Reported measurements

ReH4NO4 (I41/a, 40 atoms per cell, 100 K, diffraction) | experimental | cell volume V 447.8 Å³
SiO2 (high cristobalite, Fd-3m, 24 atoms per cell, high-temperature cubic phase) | experimental | cell volume V 362.5 Å³